* intermetallic Mg3Hf3Ni5Pd (Cmm2): SevenNet-l3i5 (machine-learned potential) formation energy from the elements -0.42 eV per atom
* Ca2GeSi (Amm2): PBEsol N(E) within ~0.2 eV of E_F 0.471 states/eV per atom, average Fermi velocity 3.571 10⁵ m/s, shear modulus (VRH average) 39.15 GPa, isotropic Young's modulus in the Voigt–Reuss–Hill (VRH) scheme 94.53 GPa, direction-averaged Drude plasma frequency 3.037 eV, (ρλ)_avg over directions 25.38 10⁻¹⁶ Ω m²
* Zn3SSeTe (Imm2): r2SCAN min. optical phonon freq. at Γ (imag. as negative) 59.03 1/cm, lattice thermal conductivity (κ_xx + κ_yy + κ_zz)/3 at 300 K 12.12 W m-1 K-1, mean phonon thermal conductivity κ_ph at 300 K, excluding phonon-isotope scattering 12.63 W m-1 K-1
* thallium manganese indium bromide (TlMnInBr4) (P21/m): r2SCAN+U+rVV10 mean atomic volume 32.7 Å^3/atom
* silver zinc tin sulfide (Ag2ZnSnS4) (I-42m): PET-OMat-S (machine-learned potential) formation energy from the elements -0.39 eV per atom
* intermetallic YRhZn4 (F-43m), substitutional Hf impurity at the Y site (Hf(Y)), 1 out of 4: r2SCAN+D3(BJ)-ATM computed ε(lowest unoccupied) − ε(highest occupied) 0.000 eV
* VSb3S8 (R-3m): rev-vdW-DF2 magnetic moment per atom 0.05 μB per atom
* Co4Cu3Pd (P-6m2): PBEsol+DMFT computed electronic band gap 0.00 eV
* Ge2Br3Cl (C2/m): r2SCAN+rVV10 hole mass 5° off the a-axis 1.1 m₀, valence-band hole effective mass at an angle of 5° to the reciprocal axis c* 1.7 m₀, effective mass of holes in the b direction 2.0 m₀
* Tl2SiSe3 (P-1): r2SCAN+rVV10 number of electrons in occupied 6s states per Tl atom 1.9, occupied Tl 6s band center relative to the valence band maximum -4.39 eV, number of electrons in occupied 6p states per Tl atom 1.0, number of electrons in occupied 3p states per Si atom 2.3, number of electrons in occupied 4p states per Se atom 4.5, occupied Se 4p band center relative to the valence band maximum -2.34 eV
* intermetallic HfZrZn2 (P4/mmm): r2SCAN N(E_F) 0.18 per eV per atom
* SrZnPBr (R-3m): r2SCAN+rVV10 average Bader volume of Sr 18.4 Å³, average Bader volume of Zn 14.8 Å³, average Bader volume of P 28.5 Å³, average Bader volume of Br 40.2 Å³
* P-3m1 SrMg2N2(0001) on Pm-3m CsHgF3(100): r2SCAN+rVV10 W_sep 2.34 J/m2, minimum distance across the interface d_min 1.85 Å, interfacial dipole -1.27 eV
* potassium scandium neptunium selenide (K2Sc2NpSe6) (C2/m): r2SCAN+rVV10 magnetic moment per atom 0.00 μB per atom
* indium triphosphide (InP3) (R-3m), hole carriers: r2SCAN + SOC (remark: The undoped crystal's own electrons and holes change the coefficient by 10 μV/K or more up to 10²¹ per cm³ at 300 K, up to 10²¹ at 600 K and up to 10²¹ at 900 K, and the second set's often at heavier doping and lower temperature too. Those values hang on the overlap, and on giving electrons and holes the same relaxation time. r2SCAN can close a real gap. HSE06 gives these bands no gap) highest power factor normalised by the relaxation time at 300 K 6.0 ×10¹⁰ W/(m K² s), highest power factor normalised by the relaxation time at 600 K 17 ×10¹⁰ W/(m K² s), highest power factor normalised by the relaxation time at 900 K 27 ×10¹⁰ W/(m K² s)
* zinc mercury selenide (ZnHgSe2) (P3m1): Stillinger-Weber (force field) min. optical phonon freq. at Γ (imag. as negative) 34.89 1/cm
* chromium nitride (CrN) (P-6m2): r2SCAN modulus of elasticity in shear 192 GPa, modulus of elasticity in tension 451 GPa, Poisson's ratio σ 0.17, crystal density 6.46 g/cm³, K 224 GPa, A^U 0.45; vs observed: CrN (Fm-3m): Young's modulus = 400 GPa (298 K), Poisson's ratio = 0.22 (film); CrN (Pnma): bulk modulus = 243 GPa (zero-pressure modulus from compression); CrN (cubic, Fm-3m): density = 6.14 g/cm³ (theoretical)
* magnesium molybdenum oxide (MgMo2O4) (Fd-3m), (100) surface, half a layer of Mo2O4 termination above Mg: r2SCAN+U γ_surf 2.19 J/m2
* LaCuMgSe3 (P21/m): HSE06 + SOC intrinsic conductivity normalised by the scattering time τ along the axis of highest σ at 900 K 0.00092 ×10¹⁸ per Ω m s, undoped electrical conductivity normalised by relaxation time τ (second principal axis, 900 K) 0.00069 ×10¹⁸ per Ω m s, undoped σ/τ along the least conducting axis at 900 K 0.00018 ×10¹⁸ per Ω m s
* potassium gold phosphide (K2AuP) (Cmcm): r2SCAN + SOC (remark: The undoped crystal's own electrons and holes change the coefficient by 10 μV/K or more up to 10¹⁹ per cm³ at 900 K, and the second set's often at heavier doping and lower temperature too. Those values hang on the gap, and on giving electrons and holes the same relaxation time. r2SCAN usually makes a gap too narrow. HSE06 gives these bands a gap of 1.41 eV) intrinsic σ/τ at 600 K 0.00042 ×10¹⁸ per Ω m s, intrinsic σ/τ at 900 K 0.022 ×10¹⁸ per Ω m s
* calcium manganese oxide (Ca2MnO3) (I4/mmm): r2SCAN+U E_hull 27 meV/atom, crystal density 3.94 g/cm³
* intermetallic FeNi3 (I4/mmm): r2SCAN optical dielectric constant (real part, 633 nm) -7.0, optical dielectric constant (imaginary part, 633 nm) 34
* intermetallic MgPt2Al9 (I41/amd): r2SCAN N(E_F) 0.24 per eV per atom
* copper gold germanide (CuAuGe) (P4/nmm): r2SCAN modulus of elasticity in shear 17.4 GPa, modulus of elasticity in tension 49.6 GPa, Poisson's ratio σ 0.43, crystal density 11.6 g/cm³, K 111 GPa, A^U 1.5
* C15H30O4 (P1): r2SCAN+rVV10 energy separation between the two highest valence bands 0.33 eV
* intermetallic K2In3 (I4/mmm): r2SCAN in-plane (ab) hole effective mass 0.84 m₀, effective mass of holes in the c direction 0.35 m₀
* Co2PdGeSi2 (P4/mmm), at 12 GPa: PBEsol computed electronic band gap 0.00 eV
* MnFe7Pt3Ni3 (P4mm): r2SCAN (remark: doubtful: the cell is unstable against strain in DFT) shear modulus (VRH average) 80.58 GPa, isotropic Young's modulus in the Voigt–Reuss–Hill (VRH) scheme 211.2 GPa, C11 330.3 GPa, C12 81.90 GPa, C13 149.6 GPa, C33 252.7 GPa
* R-3m Bi4Se3(0001) on P42/mnm MgF2(100): r2SCAN+rVV10 with HSE06 band edges (remark: this method failed a lab check: a barrier's change between two metals on one substrate) Schottky barrier to the conduction band 2.72 eV, Schottky barrier to the valence band 6.91 eV
* chalcopyrite silver aluminum sulfide, negative charge carriers (e⁻): HSE06 + SOC thermopower S with 1e+18 carriers/cm³ at 300 K -311 uV/K, thermopower S with 1e+19 carriers/cm³ at 300 K -134 uV/K, thermopower S with 1e+20 carriers/cm³ at 300 K -36 uV/K
* C19H16F4O (P-1): r2SCAN + SOC SOC-induced valence-band spin splitting 0.00 meV, VB spin-splitting coefficient α 0.00 eV Å, SOC-induced conduction-band spin splitting 0.00 meV, spin-splitting coefficient α_CB 0.00 eV Å
* scheelite-type ScVO4 (I41/a): r2SCAN electronic contribution to the dielectric constant 5.53, ε_ion 16.2, refractive index 2.35, double refraction 0.166, sub-bandgap reflectance 0.163, electronic contribution to the polarizability 8.97 Å³ per formula unit